Simulation summary

[r²SCAN] TlCuCoS2 (No. 9): net moment = 0.0 μB per atom
[r2SCAN+U] Ba2MnO3 (No. 2): net moment = 0.0 μB per atom
[GGA-PBE] MgPd2Bi (Fm-3m): net moment = 0.0 μB per atom
[r2SCANh] Mg3ZnO4 (Cmmm): net moment = 0.0 μB per atom
[r2SCAN+rVV10] Cs2KYBr6 (No. 15): net moment = 0.0 μB per atom
[r²SCAN] NdRh3B (No. 221) (remark: 4f moments left out; the magnetic order is undecided): net moment = 0.1 μB per atom [experimental value: saturation moment per atom = 0.46 μB (polycrystal, magnetization at 2 K in 120 kOe)]
[r2SCAN+D3] RbOH (Cmc21): net moment = 0.0 μB per atom
[GGA-PBE] LiLa2N4(N3) (No. 2): net moment = 0.0 μB per atom
[r²SCAN] Sb2O2(CO3) (Fdd2): net moment = 0.0 μB per atom
[vdW-DF3-opt2] TlCuSe (No. 129): net moment = 0.0 μB per atom
[revPBE] NiSnO2Cl2, sheet, uniaxial strain ε_xx = -0.75%, x ∥ shortest lattice vector: net moment = 0.3 μB per atom
[r²SCAN] GaAlS3 (No. 9): net moment = 0.0 μB per atom
[GGA-PBEsol] LiPt2Cu (Pmm2): net moment = 0.0 μB per atom
[r²SCAN] ilmenite-type zinc metagermanate: net moment = 0.0 μB per atom
[r2SCAN+U] Sr2MnAlO5 (No. 62): net moment = 0.0 μB per atom
[r2SCAN+D4] S2Cl3 (No. 2): net moment = 0.0 μB per atom